Computed values

With r2SCAN, we obtain for Ir₃Cu in No. 187 an elastic constant C13 of 194.2 GPa, an elastic constant C33 of 474.2 GPa, an elastic constant C44 of 87.82 GPa, a Poisson's ratio (Hill average) of 0.314, a longitudinal speed of sound in a polycrystal of 4.975 km/s and a transverse speed of sound in a polycrystal of 2.591 km/s.

Calculations on hexagonal MoP with PBEsol yield an elastic constant C13 of 167.8 GPa, an elastic constant C33 of 517.3 GPa and an elastic constant C44 of 183.8 GPa.

Calculations on ScSe in P63/mmc (on the lattice of ScTe) with PBEsol yield an elastic constant C13 of 22.64 GPa, an elastic constant C33 of 70.14 GPa, an elastic constant C44 of 32.46 GPa, a Drude plasma energy (mean over directions) of 2.992 eV, a Drude plasma energy (in the basal plane) of 2.670 eV and a Drude plasma energy (along c) of 3.549 eV.

Calculations on NbMoCSi in No. 156 with PBEsol yield an elastic constant C13 of 176.5 GPa, an elastic constant C33 of 431.8 GPa, an elastic constant C44 of 163.8 GPa, a Drude plasma energy (mean over directions) of 3.656 eV, a Drude plasma energy (in the basal plane) of 3.588 eV and a Drude plasma energy (along c) of 3.790 eV.

Calculations on alpha-Zr in No. 194 with PBE yield an elastic constant C13 of 65.86 GPa, an elastic constant C33 of 165.1 GPa, an elastic constant C44 of 25.63 GPa, a Poisson's ratio (Hill average) of 0.342, a longitudinal speed of sound in a polycrystal of 4.616 km/s and a transverse speed of sound in a polycrystal of 2.262 km/s. In the lab, it shows a C13 of 65.3 GPa (single crystal, 298 K), a C33 of 166 GPa (single crystal), a C44 of 32 GPa (hexagonal, single crystal, 293 K), a Poisson's ratio of 0.34 (polycrystal, 295 K), a longitudinal speed of sound of 4.65 km/s (polycrystal, 293 K) and a transverse speed of sound of 2.36 km/s.

Calculations on wurtzite ZnTe (at 4.5 GPa) with PBEsol yield an elastic constant C13 of 46.26 GPa, an elastic constant C33 of 124.1 GPa, an elastic constant C44 of 18.70 GPa, a Poisson's ratio (Hill average) of 0.350, a longitudinal speed of sound in a polycrystal of 4.049 km/s and a transverse speed of sound in a polycrystal of 1.946 km/s. In the lab, ZnTe (F-43m) at ambient pressure shows a Poisson's ratio of 0.31 and a longitudinal speed of sound of 3.8 km/s (298 K).

Calculations on ilmenite-type MgSnO3 in R-3 with PBEsol yield an elastic constant C13 of 83.69 GPa, an elastic constant C33 of 228.9 GPa, an elastic constant C44 of 72.21 GPa, a Poisson's ratio (Hill average) of 0.280, a longitudinal speed of sound in a polycrystal of 6.782 km/s and a transverse speed of sound in a polycrystal of 3.751 km/s.

Calculations on InAlP₂ in No. 156 (-1.6% biaxial strain in the (0001) plane) with PBEsol yield an elastic constant C13 of 46.21 GPa, an elastic constant C33 of 164.6 GPa, an elastic constant C44 of 29.08 GPa, an energy relative to the unstrained cell of 6.009 meV/atom, a mean in-plane stress, positive in tension of -2.690 GPa and a Poisson's ratio (Hill average) of 0.306.